Calculated properties

1. LiBe4In4Al5Si6N20 (space group Pc), (100) surface: r2SCAN (remark: may be polar) E_surf 2.22 J/m^2
2. HgS (space group #62): r2SCAN+D4 computed minimum vertical gap between the valence and conduction bands 2.32 eV [observed: HgS (P3221): band gap = 2.0 eV]
3. Ca4InO5 (space group #87): r2SCAN (remark: has imaginary modes) largest imaginary phonon frequency -417 1/cm
4. Nb4NiBi2 (space group #140): r2SCAN modulus of rigidity (G) 56 GPa, Young modulus 145 GPa
5. BP (111)B (F-43m) with a GaN (111)A (F-43m) overlayer, fit 3: r2SCAN+rVV10 with HSE06 band edges (remark: not checked against measurements) valence-band offset (GaN minus BP) -1.67 eV, conduction-band offset (GaN minus BP) -0.61 eV
6. crystalline W3Zr on amorphous HfO2, interfacial oxygen 2 nm⁻²: r2SCAN (remark: a learned potential made the glass; this method failed its lab check) EWF 4.033 eV
7. Mg2ZnNpO6 (space group #146): r2SCAN+U saturation magnetic polarisation J_s 0.10 T
8. GeSb2Se4 (space group #166): r2SCAN+rVV10 C11 99.6 GPa, C12 25.9 GPa, C13 22.3 GPa, C33 46.2 GPa, C44 23.9 GPa, C14 10.7 GPa
9. SrInBi (space group #62): r2SCAN ρ_calc 6.42 g/cm³, energy above the convex hull of competing phases 9 meV atom⁻¹, cohesive energy E_c 2.88 eV atom⁻¹, DOS(E_F) 0.16 per eV per atom
10. TiVTc2 (space group #225): r2SCAN ρ_ph(300 K) along the best-conducting direction (r2SCAN) 9.04 μΩ·cm, r2SCAN electrical resistivity anisotropy ratio (max/min) 1.00, electrical resistivity due to phonon scattering at 77 K, calculated with Ziman's formula and the r2SCAN functional 0.87 μΩ·cm, temperature coefficient of the phonon-limited resistivity at 300 K in r2SCAN 0.390 % per K, Drude mean free time of electrons at 300 K from the r2SCAN functional 11.6 fs, Drude plasma frequency calculated with r2SCAN 6.83 eV
11. YCu6Ga6 (space group Immm): r2SCAN R at λ = 450 nm 62 %, R at λ = 550 nm 60 %, R at λ = 633 nm 60 %, R at λ = 650 nm 60 %
12. SrPdPtBi2 (space group #11): r2SCAN+rVV10 strontium electric field gradient (V_zz) 3.49 ×10²¹ V/m², (V_xx − V_yy)/V_zz at the Sr site 0.90, abs(C_Q) for Sr 25.7 MHz, highest ν_NQR(Sr) 3.99 MHz, palladium electric field gradient (V_zz) -0.99 ×10²¹ V/m², (V_xx − V_yy)/V_zz at the Pd site 0.87
13. beta-CsBiS2 (space group P21/c): r2SCAN+rVV10 average net Bader charge per Cs atom 0.82 e, average net Bader charge per Bi atom 1.21 e, average net Bader charge per S atom -1.01 e
14. Ho2Se3 (space group Fddd): r2SCAN+rVV10 (remark: without LO-TO splitting) highest-frequency Γ mode without LO–TO splitting 210 1/cm
15. SrSnO3 (space group #63), N dopant on an O site, 8f (0, 0.37, 0.55), growth conditions giving the lowest defect formation energy: r2SCAN with HSE06 band edges (remark: further charges may be stable) midgap formation energy 2.91 eV
16. U2N2Po (space group I4/mmm): r2SCAN U–N nearest-neighbor distance 2.27 Å, U–Po nearest-neighbor distance 3.50 Å